First-principles data

HfRhPdZn in I-4m2 by r2SCAN -> cell volume per atom 15.5 Å³ per atom
Sn₀.₇₆₂Pt₀.₂₃₈Se₂ in P-3m1, statistically disordered mixed crystal by r2SCAN+rVV10 -> cell volume per atom 25.4 Å³ per atom
CuAsF₅ in C2/c by r2SCAN+U+rVV10 -> cell volume per atom 12.9 Å³ per atom
argutite (germanium dioxide), under uniaxial strain of +2% in the [001] direction by SG4 -> cell volume per atom 9.5 Å³ per atom; vs expt.: unstrained GeO2 (P42/mnm): volume 9.22 Å³/atom (diffraction)
Y₈AgGe₃Te₄ in R-3m by r2SCAN+rVV10 -> cell volume per atom 27.4 Å³ per atom
K3Sc3TeSe5 in Cm by PBEsol -> cell volume per atom 26.3 Å³ per atom
Li₂NiP₄O₁₂ in Pnma by HSE06 -> cell volume per atom 11.6 Å³ per atom
NaBa₃NbO₆ in R-3c by r2SCAN -> cell volume per atom 16.6 Å³ per atom